Simulation summary

| Crystal | Space group | System | Method | Result | observed |
|---|---|---|---|---|---|
| cubic BAs | F-43m | +1.5% biaxial strain in the (001) plane | DFT-PBE | me* 0.31 m_e | - |
| Ge2KRu2 | Fddd, orthorhombic | - | DFT-r2SCAN | magnetic moment per atom 0.0 μB per atom | - |
| Cl6K2LiV | C2/m, monoclinic | - | r2SCAN+U+rVV10 | maximum atomic magnetic moment μ_max 1.74 μ_B; μ_0M_s 0.00 T; lowest energy among non-FM spin configurations, referenced to FM -1 meV per magnetic atom | - |
| LiN3Zn4 | P3m1, trigonal | pair: Li Zn | a learned potential | energy cost of the most favorable two-atom site exchange (ML potential) 0.08 eV; E(lowest other small-cell ordering) − E(this ordering) by MLIP -26 meV per atom | - |
| CCaF4Y2 | P-3m1, trigonal | - | DFT-r2SCAN | theoretical density 4.43 g/cc; energy relative to competing phases 194 meV per atom; cohesive energy Ec 5.77 eV/atom | - |
| NaAuTe | P21/m | - | HSE06 with spin-orbit coupling | theoretical electronic band gap 2.0 eV | - |
| Mg2Sc | P-3m1, trigonal | interstitial H atom (H_i) | DFT-r2SCAN | binding energy of a single interstitial H atom 1.04 eV; V(host + one H atom) − V(host) 3.3 Å³; change in total cell magnetisation on addition of one hydrogen atom -1.28 μ_B | - |
| kermesite (antimony oxysulfide) | P-1, triclinic | - | r2SCAN+D4 | volume 22 Å^3/atom | volume 21.36 Å³/atom (diffraction) |
| Ba5OPb3 | I4/mcm, tetragonal | - | DFT-PBE | theoretical density 6.07 g/cc; energy relative to competing phases 42 meV per atom; cohesive energy Ec 3.37 eV/atom; N(EF) 1.19 per eV per atom | - |
| ZrTa2C3 | P-3m1 | - | DFT-PBE | volume 12 Å^3/atom | - |
| FH15Mg8 | Cm, monoclinic | - | DFT-HSE06 | theoretical electronic band gap 5.6 eV | - |
| CaS2Sn | P4/mmm, tetragonal | - | DFT-HSE06 | theoretical electronic band gap 0.0 eV | - |